DFT results

With r2SCAN, we obtain for Ni2SnBi (space group Pmmn) a shear modulus of 51.0 GPa, a Young's modulus of 133 GPa, a Poisson ratio of 0.30, a density of 10.2 g/cm³, a hydrostatic bulk modulus of 113 GPa and a universal anisotropy index of 0.30.
Calculations on Pt (space group No. 166) with vdW-DF-cx yield a volume of 15.3 Å³ per atom. In experiments on Pt (Fm-3m), the volume is 15.08 Å³/atom (diffraction).
Calculations on BaNiTe2O8 (space group No. 148) (120° spiral magnetic order) with PBEsol0 yield a magnetic moment of 0.00 μB per atom.
Calculations on Ba4Ti3O10 (space group I4/mmm) with r2SCAN yield an energy above hull of 7 meV/atom, a cohesive energy of 6.33 eV/atom and a density of 6.03 g/cm³.
With r2SCAN, we obtain for Ca4Ag3In (space group No. 166) an interband ε2 (0.5 eV) of 165, an interband ε2 (0.75 eV) of 81, an interband ε2 (1 eV) of 22, an interband ε2 (1.25 eV) of 8.4, an interband ε2 (1.5 eV) of 4.3 and an interband ε2 (2 eV) of 3.9.
Calculations on the Ca2SiO4(011) surface (space group No. 14) (top layer CaO, then Ca, from the bulk band edges) with r2SCAN yield a surface ionization energy of 5.60 eV.
With LDA, we obtain for the Ti2Mo2CN(010) surface (space group No. 44) (4.2 Å slab) a density of states within about 0.2 eV of the Fermi level of 0.754 states/eV per atom.
With r2SCAN+rVV10, we obtain for Sr2La4Bi3N2 (space group I4/mmm) a colour CIELAB (L*) of 65, a colour CIELAB (a*) of 2, a colour CIELAB (b*) of -8 and a colour CIELAB (C*) of 8.